monoclinic NaPr$_2$IrO$_6$ (P2$_1$/c, monoclinic), (001) surface, terminated by PrO over PrO, from the bulk band edges by HSE06 (remark: 4f levels left out) -> surface EA 2.53 eV
trigonal SrRh$_2$O$_6$ (P-31m, trigonal), (11-20) surface, 10.4 Å thick film by r2SCAN+D3(BJ)-ATM -> surface EA 5.70 eV
Cs3BP2 (C2/c), (110) surface, 13.2 Å film by r2SCAN -> surface EA 0.83 eV
orthorhombic STO (Imma, orthorhombic), (101) surface, terminated by Sr$_2$O$_2$ over O, from the bulk band edges by r2SCAN -> surface EA 1.46 eV [measured: SrTiO3 (perovskite, Pm-3m): surface electron affinity = 4.1 eV (single crystal)]